Simulation summary

At the r2SCAN with spin–orbit coupling level, BaMn2Ge2 (space group #139) shows a MAE per unit volume of 0.52 MJ/m³ and a magnetic anisotropy energy (MAE) of 0.18 meV per magnetic atom.

At the r2SCAN with spin–orbit coupling level, Ca2LaNi6Pt3 (space group #166) shows a MAE per unit volume of 1.17 MJ/m³ and a magnetization due to electron spin of 0.15 T.

At the r2SCAN with spin–orbit coupling level, MgGaCrS4 (space group #74) shows a MAE per unit volume of 0.016 MJ/m³ and a magnetic anisotropy energy (MAE) of 0.013 meV per magnetic atom.

According to r2SCAN with spin–orbit coupling, Mn2HfSe4 (space group #91) has a MAE per unit volume of -0.017 MJ/m³ and a magnetic anisotropy energy (MAE) of -0.0089 meV per magnetic atom.

At the r2SCAN with spin–orbit coupling level, Mn3TiO8 (space group #186) shows a MAE per unit volume of 0.19 MJ/m³, a magnetic anisotropy energy (MAE) of 0.049 meV per magnetic atom and a magnetization due to electron spin of 0.84 T.

According to r2SCAN with spin–orbit coupling, Mg3MnTe4 (space group #115) has a MAE per unit volume of -0.0094 MJ/m³ and a magnetic anisotropy energy (MAE) of -0.015 meV per magnetic atom.

According to r2SCAN with spin–orbit coupling, ZnVF5 (space group #14) has a MAE per unit volume of 0.027 MJ/m³, a magnetic anisotropy energy (MAE) of 0.015 meV per magnetic atom and a magnetization due to electron spin of 0.27 T.

At the r2SCAN with spin–orbit coupling level, VFeIrAl (space group #216) shows a MAE per unit volume of -3.27 MJ/m³.

At the r2SCAN with spin–orbit coupling level, KPbMnCl5 (space group #15) shows a MAE per unit volume of 0.026 MJ/m³ and a magnetic anisotropy energy (MAE) of 0.040 meV per magnetic atom.

At the r2SCAN with spin–orbit coupling level, La2FeSi (space group #160) shows a MAE per unit volume of -0.31 MJ/m³ and a magnetic anisotropy energy (MAE) of -0.22 meV per magnetic atom.

According to r2SCAN with spin–orbit coupling, V3Cr2Ru3 (space group Immm) has a MAE per unit volume of 0.33 MJ/m³ and a magnetic anisotropy energy (MAE) of 0.055 meV per magnetic atom.

According to r2SCAN with spin–orbit coupling, C4H6Mn2O6 (space group P21/c) has a MAE per unit volume of 0.068 MJ/m³ and a magnetic anisotropy energy (MAE) of 0.036 meV per magnetic atom.

According to r2SCAN with spin–orbit coupling, Mn7GaN2 (space group #123) has a MAE per unit volume of -0.37 MJ/m³, a magnetic anisotropy energy (MAE) of -0.041 meV per magnetic atom and a magnetization due to electron spin of 0.93 T. In experiments on Mn3.5Ga0.5N (alloy, perovskite, Pm-3m), the saturation moment per atom is 0.143 μB (0 K).

At the r2SCAN with spin–orbit coupling level, V3Cr7 (space group #12) shows a MAE per unit volume of 0.039 MJ/m³, a magnetic anisotropy energy (MAE) of 0.0031 meV per magnetic atom and a magnetization due to electron spin of 0.17 T.

According to r2SCAN with spin–orbit coupling, MoCr2MnAl2 (space group #99) has a MAE per unit volume of -0.18 MJ/m³, a magnetic anisotropy energy (MAE) of -0.032 meV per magnetic atom and a magnetization due to electron spin of 0.16 T.

At the r2SCAN with spin–orbit coupling level, MnGe2Te2F2 (space group P-4m2) shows a MAE per unit volume of -0.48 MJ/m³ and a magnetic anisotropy energy (MAE) of -0.44 meV per magnetic atom.

According to r2SCAN with spin–orbit coupling, FeCoGaAl (space group Pmmm) has a MAE per unit volume of 1.32 MJ/m³, a magnetic anisotropy energy (MAE) of 0.20 meV per magnetic atom and a magnetization due to electron spin of 0.20 T.

According to r2SCAN with spin–orbit coupling, CoPt (space group #129) has a MAE per unit volume of -6.55 MJ/m³, a magnetic anisotropy energy (MAE) of -1.1 meV per magnetic atom and a magnetization due to electron spin of 1.03 T. As measured, CoPt (L1_0) has a magnetic anisotropy constant of 4.9 MJ/m³ (298 K, uniaxial constant Ku). As measured, CoPt (L1_0, P4/mmm) has a saturation magnetisation of 1.02 T.

According to r2SCAN with spin–orbit coupling, LaMn2Ge2 (space group #139) has a MAE per unit volume of 0.63 MJ/m³. Experimentally, it has a magnetic anisotropy constant of 0.225 MJ/m³ (single crystal, 0 K, magnetization).

According to r2SCAN with spin–orbit coupling, Fe2WAl (space group #225) has a MAE per unit volume of -4.33 MJ/m³ and a magnetic anisotropy energy (MAE) of -0.69 meV per magnetic atom.

According to r2SCAN with spin–orbit coupling, NiIr2Pt (space group #119) has a MAE per unit volume of 2.57 MJ/m³, a magnetic anisotropy energy (MAE) of 0.87 meV per magnetic atom, a μ₀H_K of 29 T, a magnetic hardness parameter of 8.02, a theoretical limit of the magnetic energy product (BH)_max of 10 kJ/m³ and a magnetization due to electron spin of 0.22 T.

At the r2SCAN with spin–orbit coupling level, Hf6Co5Pt (space group #65) shows a MAE per unit volume of 0.48 MJ/m³, a magnetic anisotropy energy (MAE) of 0.12 meV per magnetic atom, a μ₀H_K of 3.3 T, a magnetic hardness parameter of 2.13, a theoretical limit of the magnetic energy product (BH)_max of 27 kJ/m³ and a magnetization due to electron spin of 0.37 T.

At the r2SCAN with spin–orbit coupling level, V6Cr5Mn (space group #71) shows a MAE per unit volume of 0.0072 MJ/m³, a magnetic anisotropy energy (MAE) of 0.0006 meV per magnetic atom and a magnetization due to electron spin of 0.26 T.

At the r2SCAN with spin–orbit coupling level, NiPt (space group #141) shows a MAE per unit volume of -5.64 MJ/m³, a magnetic anisotropy energy (MAE) of -0.92 meV per magnetic atom and a magnetization due to electron spin of 0.57 T. Measurements on Ni0.5Pt0.5 (alloy, Fm-3m) find a saturation moment per atom of 0.22 μB (average moment per atom).